Calculated properties

According to r2SCAN with spin–orbit coupling, electron transport in monoclinic NiP2 (C2/c) (remark: The undoped crystal's own electrons and holes change the coefficient by 10 μV/K or more up to 10¹⁸ per cm³ at 600 K and up to 10¹⁹ at 900 K, and the second set's often at heavier doping and lower temperature too. Those values hang on the gap, and on giving electrons and holes the same relaxation time. r2SCAN usually makes a gap too narrow) has a largest ratio of power factor to scattering time at 300 K of 16 ×10¹⁰ W/(m K² s), a largest ratio of power factor to scattering time at 600 K of 49 ×10¹⁰ W/(m K² s) and a largest ratio of power factor to scattering time at 900 K of 89 ×10¹⁰ W/(m K² s).
According to HSE06, VZrCuS4 (Imma) has a computed lowest direct bandgap of 0.31 eV.
According to r2SCAN with HSE06 band edges, a F atom occupying an O lattice site (FO) in TaLiO2 (P6_3/mmc) (in the growth that favours it most) (remark: further charges may be stable) has a defect formation energy ΔHD,q (q = +1, EF = EV) of 1.32 eV, a defect formation energy ΔHD,q (q = 0, EF = EV) of 2.71 eV and a defect formation energy ΔHD,q (q = -1, EF = EV) of 4.16 eV.
At the HSE06 level, K2NiF4-type MnRb2F4 (remark: doubtful: two programs disagree under PBEsol) shows a computed band gap of 4.9 eV.
At the r2SCAN level, RuBa2OF6 (Cc) shows a ratio of bulk modulus to shear modulus of 1.97, a longitudinal wave speed cL of 4.49 km s⁻¹, a vt of 2.47 km s⁻¹, a mean sound velocity vm of 2.75 km s⁻¹, a Debye temperature TD of 329 K and a glass limit of κ_lat of 0.84 W/mK.
According to PET-OMat-S+D3(BJ) (machine-learned potential), InKS2 (I-4m2) has a GH of 15.70 GPa, a VRH Young's modulus of 40.95 GPa, an elastic stiffness constant C11 of 83.99 GPa, an elastic stiffness constant C12 of 5.71 GPa, an elastic stiffness constant C13 of 17.67 GPa and an elastic stiffness constant C33 of 63.41 GPa.
At the LDA level, GaHgBr4 (P-1) shows an electron band mass of 0.91 m_0.
According to PBEsol, SnAlAgTeS3 (P1) has a frequency of the highest optical mode at Γ in the computed cell of 430.9 cm^-1 and an alloy formation enthalpy from the I-4 parent compounds AgAlSnTe4 and AgAlSnS4 of 9.817 meV atom⁻¹.
At the r2SCAN level, PtSrH3 (C2/c) shows a formation energy relative to the convex hull of 12 meV atom⁻¹, a cohesion energy of 3.56 eV atom⁻¹, a D_calc of 7.27 g cm⁻³ and an E_form (SOC) of -0.653 eV atom⁻¹.
According to r2SCAN+rVV10, AgLa3SiTe7 (P6_3) has an average Ag Bader charge of 0.00 e, an average La Bader charge of 1.74 e, an average Si Bader charge of 0.88 e and an average Te Bader charge of -0.87 e.
At the r2SCAN+rVV10 level, a-B42N36Si22 (ρ = 2.821 g/cm³) (remark: a learned potential made the glass; this method failed its lab check; its conductivities tend to be low) shows a thermal conductivity (Allen-Feldman, 300 K) of 1.28 W/mK and a thermal diffusivity (300 K) of 0.556 mm²/s.
At the r2SCAN+rVV10 level, KCs3Se2 (P-4m2) shows a nearest-neighbour Cs–Se distance of 3.50 Å and a nearest-neighbour K–Se distance of 3.50 Å.
At the HSE06 level, CrFe2ScN (P4/mmm) shows a computed band gap of 0.0 eV.
At the r2SCAN level, InRhNiY (F-43m) shows a real permittivity ε′ at 633 nm of -1.4 and an optical dielectric constant (imaginary part, 633 nm) of 14.
According to r2SCAN, a Se atom occupying an I lattice site (SeI) (site 3 of 3) in Ba4PI5 (P-1) (1 in 15) (remark: doubtful: the cells may differ in a second way, such as a distortion that only some of them made, so their differences needn't come from the stated change) has an average nearest-neighbor distance at the 3-coordinate dopant site of 3.111 Å and a change in cell volume per atom of -1.057 %.
According to r2SCAN, CdBeGe2P4 (I-4) has a lowest Γ-point phonon frequency excluding acoustic modes (imaginary reported as negative) of 95.57 cm^-1.
At the r2SCAN+rVV10 level, the (100) surface of Dy2CdS4 (Fd-3m) (ending in half a plane of Cd over Dy2S4, from the bulk band edges) (remark: 4f levels left out) shows a surface EA of 4.6 eV.
At the r2SCAN with spin–orbit coupling level, In2CuAgS4 (I-4) (remark: The undoped crystal's own electrons and holes change the coefficient by 10 μV/K or more up to 10¹⁹ per cm³ at 600 K and up to 10¹⁹ at 900 K, and the second set's often at heavier doping and lower temperature too. Those values, of which some even have their sign reversed, hang on the gap, and on giving electrons and holes the same relaxation time. r2SCAN usually makes a gap too narrow. HSE06 gives these bands a gap of 1.26 eV) shows a S (undoped, 300 K) of -594 uV/K, a S (undoped, 600 K) of -288 uV/K and a S (undoped, 900 K) of -192 uV/K.
At the r2SCAN+U level, MoGaO4 (I4_1md) shows an upper bound on the polarization switching barrier of 264 meV atom⁻¹.
At the r2SCAN+rVV10 with HSE06 band edges level, Pm-3m NdB6(111) on P-31m CaSb2O6(11-20) (remark: this method failed a lab check: a barrier's change between two metals on one substrate; 4f levels left out) shows a ΦBn of 0.78 eV and a ΦBp of 4.02 eV.
At the r2SCAN with spin–orbit coupling level, CdCu2GeS4 (I-42m) (remark: The undoped crystal's own electrons and holes change the coefficient by 10 μV/K or more up to 10¹⁹ per cm³ at 900 K, and the second set's often at heavier doping and lower temperature too. Those values hang on the gap, and on giving electrons and holes the same relaxation time. r2SCAN usually makes a gap too narrow. HSE06 gives these bands a gap of 1.60 eV) shows an undoped a-axis Seebeck coefficient at 600 K of -407 uV/K, an undoped a-axis Seebeck coefficient at 900 K of -255 uV/K, a c-axis Seebeck coefficient αc (undoped, T = 600 K) of -444 uV/K and a c-axis Seebeck coefficient αc (undoped, T = 900 K) of -293 uV/K.
At the HISS level, Ni2W (C2/m) shows an average DOS within approximately ±0.2 eV of the Fermi level of 0.459 states/eV per atom.
At the r2SCAN+D3(BJ) level, V2Zr2CN (P2/m) shows a bulk elastic modulus of 186 GPa.
At the r2SCAN+rVV10 with HSE06 band edges level, Zr on Sc's site in ScInSe2 (R3m) shows a trap level Et − Ev (1+/0) of 0.39 eV and a trap depth Ec − Et (1+/0) of 0.00 eV.
At the r2SCAN level, Y3MnAlS7 (P63) shows a hole effective mass in the ab plane of 3.0 m_0 and a mh* along c of 2.3 m_0.
According to r2SCAN+rVV10, GaP(110) on InGaN2(100) [wurtzite (11-20)] has an interfacial work of separation of 1.30 J/m2, a shortest distance across the interface of 1.73 Å and an interface dipole of 0.518 eV.
At the r2SCAN+rVV10 level, La2C (R-3m) shows an unscreened Drude plasma energy of 3.52 eV, a minimum unscreened plasma energy over polarizations of 2.53 eV, a lowest bulk plasmon energy of 11.81 eV, a fraction of incident sunlight absorbed by an opaque specimen of 52 %, a VLT (10 nm film) of 26 % and a spectral width of the hyperbolic regime of 0.00 eV.
At the r2SCAN+rVV10 level, SnSe2 (I-42d) (at 300 K) shows a lattice thermal conductivity along the a axis of 1.1 W/mK, a κph ∥ b of 1.1 W/mK and a phonon thermal conductivity parallel to c of 1.9 W/mK. Experimentally, SnSe2 (P-3m1) has a thermal conductivity of 6.9 W/(m K) (single crystal, in the basal plane, 300 K, laser flash) and a thermal conductivity of 0.9 W/(m K) (single crystal, along c, 300 K, laser flash).
At the r2SCAN+rVV10 level, InSn3Bi (P21/m) shows a 11 component of the elastic stiffness tensor in Voigt notation of 63.1 GPa, a 12 component of the elastic stiffness tensor in Voigt notation of 32.7 GPa, a 13 component of the elastic stiffness tensor in Voigt notation of 47.1 GPa, a 22 component of the elastic stiffness tensor in Voigt notation of 65.8 GPa, a 23 component of the elastic stiffness tensor in Voigt notation of 44.6 GPa and a 33 component of the elastic stiffness tensor in Voigt notation of 51.1 GPa.
At the r2SCAN level, Sc2HfGe2 (P4/mbm) shows a Ge–Ge nearest-neighbor distance of 2.74 Å, a nearest-neighbour Hf–Ge distance of 2.77 Å and a nearest-neighbour Sc–Ge distance of 2.77 Å.
According to PBEsol, SrPd2In (R-3m) has a lowest Γ-point phonon frequency excluding acoustic modes (imaginary reported as negative) of 78.43 cm^-1, a 300 K lattice-scattering resistivity in the basal plane of 7.361 micro-ohm cm, a c-axis resistivity due to electron-phonon scattering at 300 K of 25.72 micro-ohm cm, a λ of 0.315 and an electron mean free path (EMFP) at 300 K of 11.89 nm.
According to LDA, PdPtHf2 (P4/mmm) has a formation enthalpy of -0.8 eV atom⁻¹.